With r²SCAN, we obtain for LaScHfPt2 [I-4m2] a volume of 22.9 Å³ per atom.

Calculations on Al4Ge3O12 [I222] with r²SCAN yield a volume of 9.7 Å³ per atom.

Calculations on IrBr2Cl [C2/m] with r2SCAN+rVV10 yield a volume of 25.0 Å³ per atom.

Calculations on BaInAlTe4 [P4/nbm] with r2SCANh+SOC yield a volume of 38.1 Å³ per atom.

Calculations on Sr2InGa4Al3 [P-4m2] with r²SCAN yield a volume of 22.2 Å³ per atom.

With r2SCAN+rVV10, we obtain for LiBaLuSe3 [Cmcm] a volume of 25.3 Å³ per atom.

With HSE06, we obtain for AuCuHgSiS4 [I-4] a volume of 20.7 Å³ per atom.

Calculations on Y3P [Pnma] with r2SCAN+rVV10 yield a volume of 26.4 Å³ per atom.

With r²SCAN, we obtain for α-beryllium sulphate a volume of 11.6 Å³ per atom. When it is measured, the volume is 11.59 Å³/atom (diffraction).

With r²SCAN, we obtain for BaCuSn4 [Cmcm] a volume of 26.8 Å³ per atom.

Calculations on Li2HgCdF6 [Cm] with r²SCAN yield a volume of 11.1 Å³ per atom.

Calculations on indium vanadate (InVO4) [I41/a] with HSE06 yield a volume of 10.9 Å³ per atom. In experiments on InVO4 (Cmcm), the volume is 13.53 Å³/atom (diffraction).